marcasite-type OsSb2: theory against experiment

Band gap. Measurements give 0.2 eV and 0.21 eV (powder, 298 K, diffuse reflectance). Calculations give 0.45 eV with GLLB-SC, on the r2SCAN structure, 0.31 eV with DFT (PBEsol), 0.60 eV with LAK, 1.47 eV with PBE0, 0.33 eV with WC, 0.28 eV with BLYP, 0.75 eV with GW (G0W0@LDA), 0.76 eV with GW (G0W0@PBE), 0.32 eV with AM05, 0.35 eV with vdW-DF3-opt2, 0.83 eV with hybrid DFT (HSE06), 0.49 eV with DFT (r2SCAN), 1.32 eV with B3PW91 and 0.59 eV with r2SCAN+rVV10, corrected for spin-orbit coupling.

Density. Experiment gives 11.31 g/cm³ (loellingite) and 11.291 g/cm³ (loellingite). Calculations give 11.19 g/cm³ with r2SCAN+rVV10, 11 g/cm³ with rev-vdW-DF2, 11.08 g/cm³ with DFT (r2SCAN), 10.88 g/cm³ with DFT (PBE) and 11.28 g/cm³ with DFT (PBEsol).

Volume. Experiment gives 21.26 Å³/atom (diffraction), 21.24 Å³/atom (298 K, diffraction) and 20.95 Å³/atom (diffraction). Calculations give 21.25 Å³/atom with PBE0, 21.43 Å³/atom with r2SCANh, 22.06 Å³/atom with DFT (PBE), 21.83 Å³/atom with PET-MAD-S 1.6 (machine-learned potential), 21.47 Å³/atom with r2SCAN+D4, 21.28 Å³/atom with DFT (PBEsol), 21.25 Å³/atom with hybrid DFT (HSE06), 22.02 Å³/atom with r2SCAN-L, 21.36 Å³/atom with r2SCAN+D3, 22.43 Å³/atom with RPBE, 22.45 Å³/atom with B3LYP, 22.26 Å³/atom with SevenNet-0 (machine-learned potential), 21.35 Å³/atom with OFR2 and 21.75 Å³/atom with optB86b-vdW.

Formation energy. Measurements give -22.2 kJ/mol, or -0.0767 eV/atom (formation enthalpy, powder, high-temperature direct synthesis calorimetry). Calculations give -0.038 eV/atom with PBE+D3, 0.058 eV/atom with BEEF-vdW, -0.033 eV/atom with LAK, -0.037 eV/atom with SCAN, -0.061 eV/atom with DFT (r2SCAN), -0.195 eV/atom with PBE0, -0.241 eV/atom with r2SCAN0, -0.064 eV/atom with r2SCAN+rVV10, -0.164 eV/atom with hybrid DFT (HSE06), 0.009 eV/atom with DFT (PBE), -0.018 eV/atom with DFT (PBEsol), -0.068 eV/atom with revPBE+D3, -0.024 eV/atom with DFT (LDA) and -0.018 eV/atom with SevenNet-l3i5 (machine-learned potential).